DFT results

Formula  Symmetry  System  Theory  Remark  Net magnetic moment [μB/atom]  measured
urea (CH4ON2)  P-421m  -  DFT-r2SCAN  -  0.00  -
Zr2Co  I4/mmm, no. 139  -  revTPSS  -  0.41  -
PtNi2Co3  P4/mmm, no. 123  -  DFT-PBEsol  -  1.13  -
CeBiFe2O6  Pc, no. 7  -  r2SCAN+U  -  0.10  -
KSr3Nb4O12  Im-3m, no. 229  -  DFT-r2SCAN  -  0.00  -
Mg2SnMoSe6  R-3m, no. 166  -  r2SCAN+rVV10  the magnetic order is undecided  0.19  -
Tl2CrTi2S6  P-1, no. 2  -  DFT-r2SCAN  -  0.00  -
LaMo2O6  P21, no. 4  -  r2SCAN+U  -  0.00  -
NpCu5Al7  Imm2, no. 44  -  DFT-r2SCAN  -  0.00  -
PuBr3  Cmcm, no. 63  two-dimensional (2D) nanosheet, layer count 2  r2SCAN+D3(BJ)  -  1.25  -
KIr2O3(OH)  R-3m, no. 166  -  DFT-r2SCAN  -  0.00  -
Mg7Cd8SnSi16P32  P2, no. 3  -  HSEsol  -  0.00  -
Ca3AlSb3  Pnma, no. 62  -  DFT-r2SCAN  -  0.00  -
WMnRh2  P4/mmm, no. 123  -  DFT-r2SCAN  -  0.65  -
CoB2O4  C2/c, no. 15  -  r2SCAN+U  -  0.00  -
InSiAsO6  P312, no. 149  -  DFT-HSE06  -  0.00  -
Mn2GeBr6  P-31c, no. 163  -  DFT-r2SCAN  -  1.11  -
MnAl  P4/mmm, no. 123  -0.75% uniaxial deformation along [001]  DFT (LDA)  -  1.02  -
GdScGe  I4/mmm  -  v2-sregTM  -  2.63  saturation moment per atom = 2.467 μB (magnetization at 70 kOe)
Hf2FePdCu2Al2  P-4m2, no. 115  -  DFT-r2SCAN  -  0.00  -
Cr3TeO8  P63mc, no. 186  -  r2SCAN+U  -  0.67  -
K2RuI6  Fm-3m  -  r2SCAN-L  -  0.22  -
BaCaVO(PO4)2  P21/c, no. 14  -  r2SCAN+U  the magnetic order is undecided  0.07  -
RhPt3Si8  Pm-3m, no. 221  -  DFT-r2SCAN  -  0.00  -